Task: estimate the G0W0 from r2SCAN result for cubic HfReW2 (Fm-3m).
Answer: excited-electron lifetime at 2 eV from one-shot GW 10.7 fs, electron inelastic mean free path λ at 2 eV in the G0W0 approximation 4.6 nm, electron inelastic mean free path λ at 5 eV in the G0W0 approximation 1.0 nm, G0W0 quasiparticle lifetime of holes 2 eV below the Fermi level 10.5 fs and G0W0 hole inelastic mean free path at 2 eV 4.8 nm

Q: What does PBEsol give for trigonal TiW5 (P-3m1)?
A: The ρλ figure of merit for c-axis transport is 10.42 10⁻¹⁶ Ω m².

Task: estimate the r2SCAN result for rhombohedral BrClSr (R-3m) (+0.5% equibiaxial strain in (11-20)).
Answer: unit-cell parameter c 25.43 angstrom, crystallographic density Dx 3.578 g/cm³, mean nearest-neighbour distance 3.032 angstrom, shortest Cl nearest-neighbour distance 2.977 angstrom, distance from chlorine to the furthest atom in its first coordination sphere 3.100 angstrom and lattice strain Δd/d0 of the (11-20) planes -0.531 %

Measurements on GdVO4 (I41/amd) find a bulk modulus of 114.6 GPa (powder, ultrasonic measurements).
Task: estimate the revPBE+D3 result for zircon gadolinium vanadate.
Answer: B0 126 GPa

Task: estimate the PBEsol result for the (10-10) surface of trigonal LiRhSe2 (P-3m1) (9.8 Å thick film).
Answer: work function Φ 5.20 eV

Task: estimate the r2SCAN result for tetragonal EuIr2Ti2 (I4/mmm) (lattice fixed to that of CaTi2Ir2) (remark: without LO-TO splitting).
Answer: highest-frequency Γ mode without LO–TO splitting 298 cm⁻¹

Q: What does r2SCAN+U give for trigonal Br6KPuSr (P-31c)?
A: The ⟨q_Bader⟩(K) is 0.87 e, the ⟨q_Bader⟩(Sr) is 1.60 e, the ⟨q_Bader⟩(Pu) is 1.96 e and the ⟨q_Bader⟩(Br) is -0.74 e.

Q: What does HSE06 + spin-orbit coupling give for conduction-band electrons in cubic ordered Ga0.25Al0.75P (P-43m)?
A: The Seebeck coefficient at 600 K and a carrier concentration of 1e+18 cm⁻³ is -582 μV K⁻¹, the Seebeck coefficient at 600 K and a carrier concentration of 1e+19 cm⁻³ is -385 μV K⁻¹, the Seebeck coefficient at 600 K and a carrier concentration of 1e+20 cm⁻³ is -196 μV K⁻¹ and the Seebeck coefficient at 600 K and a carrier concentration of 1e+21 cm⁻³ is -69 μV K⁻¹.

Q: What does r2SCAN+D3(BJ)-ATM give for the (001) surface of monoclinic GaMoO3 (C2/c) (7.8 Å thick film) (remark: not the ground state; doubtful: it includes the strain energy of another functional's geometry)?
A: The surface formation energy is 1.25 J m⁻².

Q: What does HSE06 give for the (110) surface of Pb2ZrTiO6 (P4mm) (ending in half a plane of Pb2O2 over ZrTiO4, from the bulk band edges)?
A: The surface EA is 2.74 eV.

Q: What does r2SCAN give for a neutral O vacancy in Ba2Ta15O32 (R-3) (site 6c at 0 0 0.24, O-rich)?
A: The defect formation energy without geometry optimisation is 6.09 eV and the variation of the total magnetic moment is 0.0 μ_B.

Task: estimate the r2SCAN result for monoclinic AlAsO6Zn2 (C2/c).
Answer: occupation n_3d per Zn atom 9.9, normalized first moment of the occupied Zn 3d projected density of states about the VBM -4.10 eV, occupation n_3p per Al atom 0.6, normalized first moment of the occupied Al 3p projected density of states about the VBM -4.16 eV, occupation n_4s per As atom 0.7 and normalized first moment of the occupied As 4s projected density of states about the VBM -9.52 eV